DFT results

TiSn₃SSe₇ [P3m1, no. 156], P = 4 GPa by HSE06+D3(BJ) → theoretical lowest direct bandgap 0.772 eV
Ga₃PAs₂ [Cmc2₁, no. 36] by optB88-vdW → theoretical lowest direct bandgap 0.631 eV
BeMg₃TeS₃ [Amm2, no. 38] by HSE06 → theoretical lowest direct bandgap 3.057 eV, median optical transition energy 7.509 eV
BeMg3SeTe3 [Cm] by DD-PBE0 → theoretical lowest direct bandgap 3.156 eV
ordered Mg₀.₅Cd₀.₅S₀.₂₅Se₀.₇₅ [P3m1, no. 156], (11-20) biaxial strain, ε = +1% by PBEsol → theoretical lowest direct bandgap 1.132 eV
Ba₂CN₂I₂ [C2/m, no. 12] by GLLB-SC → theoretical lowest direct bandgap 6.526 eV
Lu₃InO₆ [R-3, no. 148] by HSE06 → theoretical lowest direct bandgap 5.122 eV
GaBP₂ [R3m, no. 160], (0001) biaxial strain, ε = +2% by r²SCAN50 → theoretical lowest direct bandgap 4.164 eV
C₁₁H₂₀N₂O₃ [P1, no. 1] by DD-r²SCANH → theoretical lowest direct bandgap 8.826 eV
Rb₂InLuS₄ [P2/m, no. 10] by SCAN → theoretical lowest direct bandgap 1.983 eV
LiAlS₂ [P-3m1, no. 164] by r²SCAN+D3(BJ) → theoretical lowest direct bandgap 3.945 eV
(110) Cs₂Te₃ surface [Cmc2₁, no. 36], film 20.6 angstroms in thickness by HSE06@PBE → theoretical lowest direct bandgap 1.324 eV
KScBi₂O₆ [R3, no. 146] by revPBE0 → theoretical lowest direct bandgap 2.132 eV
Ga₂AlN₃ [P3m1, no. 156], (0001) biaxial strain, ε = -1% by GW (G₀W₀@HSE06) → theoretical lowest direct bandgap 4.434 eV [measured: Ga2AlN3 (alloy, P63mc): band gap 4.09 eV (film, photoluminescence peak)]
ZnGaNO [Pca21] by HSE06 → theoretical lowest direct bandgap 2.668 eV
Sc₂AlN₃ [P-3m1, no. 164], (0001) biaxial strain, ε = -1% by HSEsol → theoretical lowest direct bandgap 2.926 eV, E(ε) − E(0) 3.932 meV per atom, mean biaxial stress (tension positive) -6.080 GPa
TeS₂ [P-3m1, no. 164] by GW (G₀W₀@HSE06) → theoretical lowest direct bandgap 1.008 eV
KNa₂AsO₄ [I-42m, no. 121] by HSE12s → theoretical lowest direct bandgap 6.001 eV
Al₇P₂As₃Sb₂ [R3m, no. 160], (10-10) biaxial strain, ε = -3% by PBE0-1/3 → theoretical lowest direct bandgap 2.196 eV
MgIn2HfO6 [R3] by HSE06 → theoretical lowest direct bandgap 4.265 eV
Ca3AlO4F [I4/mcm], on the lattice of Sr3AlO4F by DD-r²SCANH → theoretical lowest direct bandgap 7.115 eV
ordered Hg₀.₅Zn₀.₅Se [I-42d, no. 122] by PBEsol (remark: doubtful: the gap is so narrow that the bands may be crossed or inverted) → theoretical lowest direct bandgap 0.033 eV
BaSnF₆ [Fm-3m, no. 225], (111) biaxial strain, ε = -1.6% by GW (G₀W₀@r²SCAN) → theoretical lowest direct bandgap 10.46 eV
ordered GaP₀.₂As₀.₂Sb₀.₆ [Imm2, no. 44], fixed Al₅PAsSb₃ cell by PBE0 → theoretical lowest direct bandgap 1.377 eV
Lu₂BiSbO₆ [R3, no. 146], (0001) biaxial strain, ε = +1% by SCAN0 → theoretical lowest direct bandgap 5.291 eV
Pb₇Se₆Te [C2/m, no. 12] by r²SCAN → theoretical lowest direct bandgap 0.717 eV
wurtzite ZnS [P6₃mc, no. 186], sheared by +3.6% between the [1-100] and [11-20] axes by DD-r²SCANH → theoretical lowest direct bandgap 3.715 eV [measured: unstrained ZnS (2H, P63mc): band gap 3.91 eV (2 K, gap at Gamma)]
AlGa3S4Br4 [Cm], on the lattice of AlGa3S4I4 by HSE06+D3 → theoretical lowest direct bandgap 3.599 eV, harmonic average of the effective mass of holes over crystal directions 1.563 m_0
InGaBP₃ [P3m1, no. 156], under uniaxial strain of -3% in the [0001] direction by GW (G₀W₀@PBEsol) → theoretical lowest direct bandgap 0.624 eV
RaAgSF [P4/nmm, no. 129] by SCAN0 → theoretical lowest direct bandgap 3.255 eV
chalcopyrite CuAlS₂ [I-42d, no. 122], (110) in-plane biaxial strain of +3%, no out-of-plane cell relaxation by HISS → theoretical lowest direct bandgap 3.598 eV, E(ε) − E(0) 19.53 meV per atom, mean biaxial stress (tension positive) 5.255 GPa [measured: unstrained CuAlS2 (chalcopyrite, I-42d): band gap 3.5 eV (298 K)]
ZnO [R3m] by HSE06 → theoretical lowest direct bandgap 2.476 eV [measured: ZnO (P63mc): band gap 3.4 eV]